Calculated properties

- LaAgOSe [P4/nmm]: HSE03 calculated direct band gap 1.984 eV
- tetragonal germanium dioxide, +1.6% uniaxial strain along [001]: evGW@r²SCAN calculated direct band gap 4.633 eV [experiment: unstrained GeO2 (rutile, P42/mnm): band gap = 4.68 eV (10 K, optical absorption)]